Calculated properties

Compound  Symmetry  System  Theory  Remark  Result  experimental value
PuRbCs₂F₆  Fm-3m, cubic  -  r²SCAN+U  -  mean Cs Bader volume 40.5 Å3; mean Rb Bader volume 24.2 Å3; mean Pu Bader volume 18.6 Å3; mean F Bader volume 19.2 Å3  -
SnZnAg₂  Cmmm, orthorhombic  -  r²SCAN  without LO-TO splitting  highest phonon wavenumber at q = 0 (without LO–TO splitting) 157 cm^-1  -
Bi₄Ca₁₀O₃  I4/mmm, tetragonal  -  r²SCAN+rVV10  -  compression modulus 49 GPa  -
amorphous Fe80B14Si6  -  -  r²SCAN  a learned potential made the glass  harmonic specific heat at 500 K 0.494 J/(g K); harmonic specific heat at 600 K 0.502 J/(g K)  -
2H-molybdenum disulfide  -  Se atom occupying a S lattice site neighboring a F atom occupying a S lattice site  HSE  F_S–Se_S(-1) has its parts in two layers  binding energy for Fermi energy at the conduction band edge (positive = bound) 0.04 eV  -
Sc6BiAs2S3  C2/m  -  r²SCAN  -  unscreened intraband plasma energy 3.44 eV; smallest principal Drude plasma energy ħω_p 2.77 eV; lowest bulk plasmon energy 17.92 eV; solar absorptivity of the opaque material 57 %; luminous transmittance of a 10 nm thick film 45 %; hyperbolic bandwidth 0.00 eV  -
ZnIrNiSr  R3m, rhombohedral  -  r²SCAN  -  shear modulus G 32.1 GPa; Young's modulus 85.3 GPa; Poisson's ratio 0.33; density 8.29 g/cc; B 77.0 GPa; universal elastic anisotropy (A_U) 4.1  -
Rh₃MgSr₄O₁₂  Im-3m, cubic  -  r²SCAN  -  magnetic moment on the rhodium atom 1.00 Bohr magnetons  -
SnAuMg₂  P4/mmm, tetragonal  -  r²SCAN  -  EFG V_zz (Mg) 0.48 ×10²¹ V/m²; η of the EFG at Mg 0.00; size of the Mg NMR quadrupolar coupling C_Q 2.29 MHz; highest Mg NQR frequency 0.686 MHz; EFG V_zz (Sn) -5.88 ×10²¹ V/m²; η of the EFG at Sn 0.00  -
C₄H₄Al₂Br₆N₂  P2₁/c, monoclinic  -  r²SCAN+rVV10  -  atomic volume 20.1 Å³ per atom  volume 20.47 Å³/atom (123 K, diffraction)
Li₆NBr₃  Ibca, orthorhombic  C atom occupying a N lattice site, site at 0 0 0, multiplicity 8, Wyckoff letter a  r²SCAN with HSE06 band edges  -  emission FWHM at 300 K for hole capture in charge state -1 0.51 eV  -
V₂CaO₅  Pmmn, orthorhombic  -  r²SCAN+U  -  compression modulus 80 GPa  -
strontium titanate  P4mm, tetragonal  -  r²SCAN  -  E(VB) − E(VB−1) 0.01 eV  -
ZnCs₂ClI₃  Immm, orthorhombic  -  PET-OMat-S (machine-learned potential)  -  compression modulus 10 GPa  -
Ir₆VSc  P4/mmm, tetragonal  -  r²SCAN  -  ΔH_f -0.62 eV atom⁻¹  -
AlK₃As₂  P-1, triclinic  K monovacancy, Wyckoff site 2i, x = 0.22, y = 0.58, z = 0.26  r²SCAN+rVV10 with HSE06 band edges  further charges may be stable  unpaired electron count at charge 0 1; unpaired electron count at charge -1 0.00  -
OsCsO₄  I4₁/a, tetragonal  -  r²SCAN  -  energy above the convex hull 0.0 meV/atom; cohesion energy 4.76 eV atom⁻¹; density 4.96 g/cc; formation energy with SOC -1.399 eV atom⁻¹  -
C2HO2  P21/m  N substituting for O (site 4 of 4), 1 in 16  rev-vdW-DF2  -  ΔE_sub 3.73 eV  -
CaSr₂TeO₆  R-3, rhombohedral  -  r²SCAN  -  density 5.22 g/cc  -
Pd₃NiHf₃As₄  Pm, monoclinic  calculated at 600 K  r²SCAN  metallic, and in good metals electrons carry most of the heat; the lattice part leaves out scattering by electrons, so may be too high  phonon thermal conductivity along the a axis 1.1 W m-1 K-1; lattice contribution to the b-axis thermal conductivity 1.7 W m-1 K-1; lattice thermal conductivity along the c axis 1.5 W m-1 K-1  -
strontium tetraborate  Pmn2₁, orthorhombic  holes  HSE06 + SOC  -  maximum power factor divided by relaxation time at 300 K 15 ×10¹⁰ W/(m K² s); maximum power factor divided by relaxation time at 600 K 22 ×10¹⁰ W/(m K² s); maximum power factor divided by relaxation time at 900 K 24 ×10¹⁰ W/(m K² s)  -
C₂₀H₁₈Fe₃N₄O₁₈  P-1, triclinic  -  r²SCAN+rVV10  -  2p orbital population per C atom (occupied states) 2.2; centroid of the occupied C 2p PDOS (E_VBM = 0) -7.06 eV; 2p orbital population per O atom (occupied states) 4.8; centroid of the occupied O 2p PDOS (E_VBM = 0) -6.11 eV  -
SnZnCu₂Te₃Se  Cm, monoclinic  calculated at 300 K  r²SCAN+rVV10  -  κ_L along a in a single 100 nm grain 4.0 W m-1 K-1; lattice thermal conductivity κ_L of an individual 100 nm crystallite along the b axis 3.9 W m-1 K-1; c-axis κ_ph within one 100 nm crystallite 3.5 W m-1 K-1  -
SnRh₂Tl₂S₆  P-31m, trigonal  -  r²SCAN  -  d_NN(Rh–S) 2.40 angstrom; d_NN(Sn–S) 2.56 angstrom; d_NN(Tl–S) 3.21 angstrom  -